Calculated properties

HISS+SOC predicts that B2 AlRu [Pm-3m] (+1.6% (110) biaxial strain, out-of-plane dimension fixed) has a calculated bandgap energy of 0.00 eV. Measurements on unstrained AlRu (Pm-3m) find a band gap of 0 eV (metallic, no gap).
DFT (r2SCAN) gives Ag2GeS4Zn (010) [Pmn2_1] (13.9 Å thick film) a calculated bandgap energy of 1.46 eV. In the lab, bulk Ag2GeS4Zn (phase not stated) shows a band gap of 2.5 eV (powder).
DFT (r2SCAN) predicts that AgAsTeO6 [P-31c] has a calculated bandgap energy of 0.86 eV.
G0W0 with spin-orbit coupling predicts that AlGaSb2 [R3m] has a calculated bandgap energy of 0.93 eV.
hybrid DFT (HSE06) gives C4H10N4O6 [P21/c] a calculated bandgap energy of 4.91 eV.
revM06 gives SSe2TeZn4 [I-4] (superlattice with a 1 + 1 repeat) a calculated bandgap energy of 3.72 eV.
hybrid DFT (HSE06) gives Zn2Mg2S3Se [Pmm2] a calculated bandgap energy of 3.32 eV.
DFT (r2SCAN) predicts that B6NbTa2 [R-3m] has a calculated bandgap energy of 0.00 eV.
HSE06@PBE gives HgMgSe2 [R3m] (lattice fixed to that of HgMgS2) a calculated bandgap energy of 1.42 eV.
hybrid DFT (HSE06) predicts that GeRb12S24Zn17 [C2] has a calculated bandgap energy of 2.55 eV.
hybrid DFT (HSE06) gives Ga3V (100) [I4/mmm] (7.4 Å thick film) a calculated bandgap energy of 0.00 eV.
DFT (r2SCAN) gives Al3N2P [Imm2] (+0.8% biaxial strain in the (001) plane) (remark: doubtful: the gap is so narrow that the bands may be crossed or inverted) a calculated bandgap energy of 0.13 eV.